Compound, Space group, Case, experiment, Theory, Result
Ca3Ga3SnGe2H3, "R3, no. 146", -, -, DFT (PBEsol), hole effective mass (harmonic mean over directions) 0.198 m₀; shear modulus (VRH average) 39.09 GPa; Young's modulus (Voigt–Reuss–Hill average) 94.09 GPa; largest normal-mode wavenumber at the simulation cell's Brillouin-zone center 1219 cm⁻¹; ΔE_mix vs. P3m1 CaGaGeH and P3m1 CaGaSnH 5.632 meV/atom; Poisson's ratio (Voigt–Reuss–Hill average) 0.203
AcAu2 intermetallic, "I4/mmm, no. 139", -, -, r2SCAN meta-GGA, atomic volume 26.2 Å³/atom
Ti2TaRe intermetallic, "F-43m, no. 216", -, -, r2SCAN meta-GGA, ρ 11.70 g/cc; cohesive energy E_c 6.48 eV atom⁻¹; density of states at the Fermi energy 0.60 per eV per atom
Cs2SrMgBi2 intermetallic, "Pccm, no. 49", -, -, HSE06 hybrid DFT, theoretical E_g (direct) 1.36 eV
CuRhAl2, P4/mmm, -, -, DFT (PBEsol), "direction-averaged resistivity scaling figure of merit (ρ_0λ) 9.389 10⁻¹⁶ Ω m²; ab-plane ρ × λ 8.148 10⁻¹⁶ Ω m²; ρλ along the c-axis 13.50 10⁻¹⁶ Ω m²; Poisson's ratio (Voigt–Reuss–Hill average) 0.342; speed of sound (longitudinal, polycrystalline) 6.007 km/s; polycrystalline shear wave velocity 2.946 km/s"
CsMgFeSe3, Cmcm, -, -, r2SCAN+rVV10, ΔE vs. competing phases 57 meV/atom
cesium palladium thallium telluride (CsPd5TlTe2), "P4/mmm, no. 123", -, -, DFT (PBEsol), lowest principal resistivity ρ_min at room temperature (phonon scattering only) 24.53 μΩ-cm; ρ_max/ρ_min over crystal directions 78.17; phonon-limited electrical resistivity at 77 K from the Ziman formula 7.35 μΩ-cm; phonon-limited TCR at room temperature 0.347 % per K; electron mean free time in the Drude model at room temperature 13.8 fs; plasma frequency (PBEsol) 3.11 eV
calcium yttrium aluminum oxide (CaYAlO4), "I4mm, no. 107", -, -, r2SCAN meta-GGA, "maximum thickness-extensional electromechanical coupling k_t² 2.6 %; d_33,max 5.0 pC/N; maximum longitudinal piezoelectric stress coefficient 1.11 C m⁻²; maximum effective transverse piezoelectric coefficient e31,f 0.67 C m⁻²; maximum piezoelectric voltage constant g_33 34.2 mV m/N; maximum energy harvesting figure of merit e31,f²/ε 3.1 GPa"
tantalum oxide (Ta2O5), "P-1, no. 2", using the V2O5 cell parameters, unstrained Ta2O5 (phase not stated): band gap = 3.9 eV, mBJ, theoretical E_gap 4.44 eV
CoBe4Al, F-43m, -, -, r2SCAN meta-GGA, ρ 3.87 g/cc; ΔE vs. competing phases -139 meV/atom; cohesive energy E_c 4.25 eV atom⁻¹
LiPdCd2, Fm-3m, -, -, r2SCAN meta-GGA, theoretical E_gap 0.00 eV
Nb3In intermetallic, "Fm-3m, no. 225", -, -, DFT (PBE), mixing energy relative to Nb and In in the Im-3m structure 114.7 meV/atom
YbRh2, Fd-3m, -, -, r2SCAN meta-GGA, ρ 12.11 g/cc; ΔE vs. competing phases -110 meV/atom; cohesive energy E_c 4.95 eV atom⁻¹; density of states at the Fermi energy 2.05 per eV per atom
zirconium silicide (Zr2Si), "I4/mcm, no. 140", -, -, DFT (PBEsol), density of states N(E) averaged over approximately E_F ± 0.2 eV 0.506 states/eV per atom; unscreened plasma energy averaged over polarisation directions 3.537 eV; free-carrier plasma energy in the ab plane 2.857 eV; ω_p ∥ c 4.604 eV; direction-averaged resistivity scaling figure of merit (ρ_0λ) 18.82 10⁻¹⁶ Ω m²; ab-plane ρ × λ 26.08 10⁻¹⁶ Ω m²
CuBr-IV, "P4/nmm, no. 129", -, "CuBr (F-43m): hole mass = 1.4 m_e; CuBr (cubic (Td), F-43m): electron mass = 0.25 m_e (single crystal)", r2SCAN+rVV10, electron DOS mass 0.27 m₀; effective electron mass m_n* in the direction of lowest mass 0.26 m₀; electron effective mass in the heaviest direction 0.30 m₀; CB to CB+1 separation ΔE at the CBM k-point 2.96 eV; hole density-of-states effective mass 2.96 m₀; minimum eigenvalue of the hole effective-mass tensor 1.33 m₀
Ca5Sb2O2, "Pbam, no. 55", -, -, r2SCAN meta-GGA, ΔE_f -2.12 eV atom⁻¹
gallium scandium nitride (GaSc3N4), "R-3m, no. 166", -, -, DFT (PBEsol), atomic volume 10.7 Å³/atom
protactinium boride (PaB12), "Fm-3m, no. 225", -, -, DFT (PBEsol), ΔE_f -0.31 eV atom⁻¹
NiPtAl intermetallic, "I4mm, no. 107", -, -, DFT (PBEsol), ΔE_f -0.64 eV atom⁻¹
CsCl-type LiAg, Pm-3m, -, volume = 15.90 Å³/atom (diffraction), PET-OMAD-S (machine-learned potential), atomic volume 15.0 Å³/atom
AgCuSn, R3m, -, -, DFT (PBEsol), θ_D from elastic constants 198.8 K
rock-salt LaN, "Fm-3m, no. 225", -, -, r2SCAN meta-GGA, G-modulus 72 GPa; elastic modulus 183 GPa
potassium tantalum bromide (K2TaBr6), "P21/c, no. 14", -, -, r2SCAN+rVV10, current spin polarization along the optimal direction 0.0 %; maximal altermagnetic spin-splitting energy 0.00 eV; average altermagnetic (AM) splitting of opposite-spin bands 0.000 eV; E(lowest non-altermagnetic order) − E(lowest altermagnetic order) -5.5 meV per magnetic atom
CoNiP, P4/nmm, -, -, DFT (PBEsol), lowest principal resistivity ρ_min at room temperature (phonon scattering only) 26.35 μΩ-cm; ρ_max/ρ_min over crystal directions 1.43; phonon-limited electrical resistivity at 77 K from the Ziman formula 5.41 μΩ-cm; phonon-limited TCR at room temperature 0.36 % per K; electron mean free time in the Drude model at room temperature 19.5 fs; plasma frequency (PBEsol) 2.93 eV